First-principles data

WOI$_3$ (P4$_2$/mnm) by r2SCAN+U+rVV10 => phonon entropy at 50 K 37.5 J/(mol K), phonon entropy at 100 K 86.0 J/(mol K), phonon entropy at 200 K 153.0 J/(mol K), phonon entropy at 298 K 197.0 J/(mol K), phonon entropy at 600 K 280.0 J/(mol K), phonon entropy at 1000 K 343.0 J/(mol K)
MoHfP (P$\bar{6}$2m) by r2SCAN => phonon entropy at 50 K 5.1 J/(mol K), phonon entropy at 100 K 22.2 J/(mol K), phonon entropy at 200 K 55.8 J/(mol K), phonon entropy at 298 K 81.0 J/(mol K), phonon entropy at 600 K 130.2 J/(mol K), phonon entropy at 1000 K 167.7 J/(mol K)
banalsite (Al$_4$BaNa$_2$Si$_4$O$_{16}$) (Iba2) by r2SCAN => phonon entropy at 50 K 27 J/(mol K), phonon entropy at 100 K 108 J/(mol K), phonon entropy at 200 K 286 J/(mol K), phonon entropy at 298 K 443 J/(mol K), phonon entropy at 600 K 807 J/(mol K), phonon entropy at 1000 K 1120 J/(mol K)
alpha-AlBaF$_5$ by r2SCAN => phonon entropy at 50 K 14.0 J/(mol K), phonon entropy at 100 K 46.9 J/(mol K), phonon entropy at 200 K 111.3 J/(mol K), phonon entropy at 298 K 163.8 J/(mol K), phonon entropy at 600 K 272.3 J/(mol K), phonon entropy at 1000 K 358.4 J/(mol K)
NbAu$_3$Te$_4$ (P$\bar{4}$3m) by r2SCAN+rVV10 => phonon entropy at 50 K 78.4 J/(mol K), phonon entropy at 100 K 167.2 J/(mol K), phonon entropy at 200 K 288.0 J/(mol K), phonon entropy at 298 K 364.0 J/(mol K), phonon entropy at 600 K 500.8 J/(mol K), phonon entropy at 1000 K 602.4 J/(mol K)
Pd$_3$SrO$_6$ (Cmmm) by r2SCAN => phonon entropy at 50 K 10 J/(mol K), phonon entropy at 100 K 41 J/(mol K), phonon entropy at 200 K 115 J/(mol K), phonon entropy at 298 K 182 J/(mol K), phonon entropy at 600 K 331 J/(mol K), phonon entropy at 1000 K 453 J/(mol K)
Zn2SiO4 (I-42d) by r2SCAN => phonon entropy at 50 K 8.4 J/(mol K), phonon entropy at 100 K 31.5 J/(mol K), phonon entropy at 200 K 81.9 J/(mol K), phonon entropy at 298 K 126.0 J/(mol K), phonon entropy at 600 K 224.7 J/(mol K), phonon entropy at 1000 K 307.3 J/(mol K) [experiment: Zn2SiO4 (R-3): standard entropy 131.4 J/(mol K) (298.15 K, evaluated compilation)]
C15 Cr$_2$Nb (Fd$\bar{3}$m) by r2SCAN => phonon entropy at 50 K 3.9 J/(mol K), phonon entropy at 100 K 19.8 J/(mol K), phonon entropy at 200 K 54.6 J/(mol K), phonon entropy at 298 K 80.4 J/(mol K), phonon entropy at 600 K 130.2 J/(mol K), phonon entropy at 1000 K 168.0 J/(mol K) [experiment: standard entropy 83.7 J/(mol K) (cubic, 298 K)]
ZnSiF$_6$ (R$\bar{3}$) by r2SCAN => phonon entropy at 50 K 9.6 J/(mol K), phonon entropy at 100 K 38.4 J/(mol K), phonon entropy at 200 K 100.8 J/(mol K), phonon entropy at 298 K 155.2 J/(mol K), phonon entropy at 600 K 273.6 J/(mol K), phonon entropy at 1000 K 370.4 J/(mol K)
trigonal GeSb$_2$Te$_4$ by r2SCAN+rVV10 => phonon entropy at 50 K 63.7 J/(mol K), phonon entropy at 100 K 154.0 J/(mol K), phonon entropy at 200 K 265.3 J/(mol K), phonon entropy at 298 K 333.2 J/(mol K), phonon entropy at 600 K 453.6 J/(mol K), phonon entropy at 1000 K 543.2 J/(mol K) [experiment: standard entropy 308.25 J/(mol K) (layered tetradymite-like, 298 K, silver-saturated, extrapolated from 455-505 K, EMF of galvanic cells)]
CrSiSe$_3$ (R$\bar{3}$) by r2SCAN+rVV10 => phonon entropy at 50 K 14.0 J/(mol K), phonon entropy at 100 K 48.0 J/(mol K), phonon entropy at 200 K 107.5 J/(mol K), phonon entropy at 298 K 150.5 J/(mol K), phonon entropy at 600 K 232.5 J/(mol K), phonon entropy at 1000 K 295.0 J/(mol K)
UBa$_3$TlS$_6$ (R$\bar{3}$c) by r2SCAN+rVV10 => phonon entropy at 50 K 72 J/(mol K), phonon entropy at 100 K 176 J/(mol K), phonon entropy at 200 K 330 J/(mol K), phonon entropy at 298 K 432 J/(mol K), phonon entropy at 600 K 618 J/(mol K), phonon entropy at 1000 K 758 J/(mol K)
Ba$_2$Sb$_2$O$_5$ (P2$_1$/c) by r2SCAN => phonon entropy at 50 K 35.1 J/(mol K), phonon entropy at 100 K 96.3 J/(mol K), phonon entropy at 200 K 196.2 J/(mol K), phonon entropy at 298 K 269.1 J/(mol K), phonon entropy at 600 K 413.1 J/(mol K), phonon entropy at 1000 K 523.8 J/(mol K)
Zn$_2$SrF$_6$ (P$\bar{3}$1m) by r2SCAN => phonon entropy at 50 K 23.4 J/(mol K), phonon entropy at 100 K 74.7 J/(mol K), phonon entropy at 200 K 171.9 J/(mol K), phonon entropy at 298 K 246.6 J/(mol K), phonon entropy at 600 K 392.4 J/(mol K), phonon entropy at 1000 K 504.9 J/(mol K)
IrGd$_6$O$_{12}$ (R$\bar{3}$) by r2SCAN => phonon entropy at 50 K 34 J/(mol K), phonon entropy at 100 K 118 J/(mol K), phonon entropy at 200 K 289 J/(mol K), phonon entropy at 298 K 429 J/(mol K), phonon entropy at 600 K 722 J/(mol K), phonon entropy at 1000 K 956 J/(mol K)
La5Pd2O12 (C2/m) by r2SCAN => phonon entropy at 50 K 30 J/(mol K), phonon entropy at 100 K 108 J/(mol K), phonon entropy at 200 K 279 J/(mol K), phonon entropy at 298 K 422 J/(mol K), phonon entropy at 600 K 718 J/(mol K), phonon entropy at 1000 K 954 J/(mol K)